{"compound": "B₂HoRu", "space_group": "Pnma, orthorhombic", "method": "DFT (r2SCAN)", "B–B nearest-neighbor distance [Å]": 1.75, "nearest-neighbour Ru–B distance [Å]": 2.23, "nearest-neighbour Ho–B distance [Å]": 2.61}
{"compound": "yttrium scandate", "space_group": "Ibca, orthorhombic", "system": "holes in the valence band", "method": "HSE06 with spin–orbit coupling", "Seebeck coefficient at 300 K and a carrier concentration of 1e+18 cm⁻³ [uV/K]": 706, "Seebeck coefficient at 300 K and a carrier concentration of 1e+19 cm⁻³ [uV/K]": 508, "Seebeck coefficient at 300 K and a carrier concentration of 1e+20 cm⁻³ [uV/K]": 312, "Seebeck coefficient at 300 K and a carrier concentration of 1e+21 cm⁻³ [uV/K]": 128}
{"compound": "Ca₂IrNiSn₄", "space_group": "Amm2, orthorhombic", "method": "DFT (r2SCAN)", "remark": "metallic, and in good metals electrons carry most of the heat", "B/G ratio": 1.89, "longitudinal acoustic velocity [km/s]": 4.03, "transverse speed of sound [km/s]": 2.24, "mean sound velocity vm [km/s]": 2.50, "Debye temperature [K]": 266, "minimum phonon thermal conductivity [W m-1 K-1]": 0.60}
{"compound": "ordered CdSe₀.₂₅S₀.₇₅", "space_group": "Pmn2₁, orthorhombic", "method": "r2SCAN+rVV10 shifted to the HSE06 gap", "na(589 nm)": 2.62, "RI at 589 nm (along b)": 2.62, "refractive index along the c axis at 589 nm": 2.64, "measured": "CdSe0.25S0.75 (alloy, P63mc): refractive index = 2.32 (film, transmission)"}
{"compound": "CaFeO₁₂P₃Sn", "space_group": "R3c, rhombohedral", "system": "at 300 K", "method": "r2SCAN+U", "frequency below which phonons contribute 50% of κL [1/cm]": 59}
{"compound": "wurtzite AlN", "space_group": "P63mc", "system": "B on Al's site next to Li on Al's site", "method": "DFT (r2SCAN)", "binding energy of the complex for (B_Al-Li_Al)⁰ from B_Al⁰ + Li_Al⁰ (positive = bound) [eV]": 0.52, "binding energy of the complex for (B_Al-Li_Al)⁻¹ from B_Al⁰ + Li_Al⁻¹ (positive = bound) [eV]": 0.40, "binding energy of the complex for (B_Al-Li_Al)⁻² from B_Al⁰ + Li_Al⁻² (positive = bound) [eV]": 0.19}
{"compound": "(001) CuGeTi surface", "space_group": "Pnma, orthorhombic", "method": "r2SCAN+rVV10", "specific surface energy [J/m²]": 2.0}
{"compound": "C2/c SrAl4O7(110) on P63/mmc WSe2(0001)", "method": "r2SCAN+rVV10 with HSE06 band edges", "hole barrier from SrAl₄O₇ into WSe₂ [eV]": -1.45, "electron barrier from WSe₂ into SrAl₄O₇ [eV]": 2.73}
{"compound": "Cu₂S₂Sr", "space_group": "I4/mmm, tetragonal", "method": "DFT (r2SCAN)", "nearest-neighbour Cu–S distance [Å]": 2.39, "nearest-neighbour Sr–S distance [Å]": 3.14}
{"compound": "BaCoInO₄", "space_group": "P1̄, triclinic", "method": "r2SCAN+U", "magnetization M [μ_B/atom]": 0.0}
{"compound": "InGaTe", "space_group": "P3m1", "method": "r2SCAN+rVV10", "optical dielectric constant (real part, 633 nm)": -17, "imaginary part of the dielectric function at 633 nm": 50}
{"compound": "(110) In₂Rh surface", "space_group": "Fm3̄m, cubic", "system": "11.1 Å film", "method": "hybrid DFT (HSE06)", "remark": "doubtful: it includes the strain energy of another functional's geometry", "specific surface energy [J/m²]": 1.0}
{"compound": "half-Heusler BiCoZr", "system": "Zr monovacancy", "method": "r2SCAN with HSE06 band edges", "remark": "further charges may be stable", "zero-phonon energy for electron capture at a centre of charge 0 [eV]": 0.73, "reorganization energy for electron capture by the q = 0 defect [eV]": 0.14, "mean phonon energy of the q → q − 1 electron-capture transition with q = 0 [meV]": 21, "lower-bound estimate of the Huang–Rhys parameter S for electron trapping in charge state 0": 7.0, "classical barrier for nonradiative electron capture in the 0 charge state [eV]": 0.61, "vertical emission energy for radiative electron capture by the 0 state [eV]": 0.59}
{"compound": "InLa₂NY", "space_group": "P4/mmm, tetragonal", "method": "r2SCAN+rVV10", "mean atomic volume [Å3/atom]": 25}
{"compound": "BrLaNiO₆", "space_group": "P312, trigonal", "method": "hybrid DFT (HSE06)", "remark": "not the ground state", "elastic constant C33 [GPa]": 200.4, "elastic constant C44 [GPa]": 59.17}
{"compound": "scheelite-type barium molybdate", "space_group": "I4₁/a, tetragonal", "method": "DFT (r2SCAN)", "hole eff. mass (ab plane) [m0]": 3.5, "hole eff. mass (c direction) [m0]": 9.5}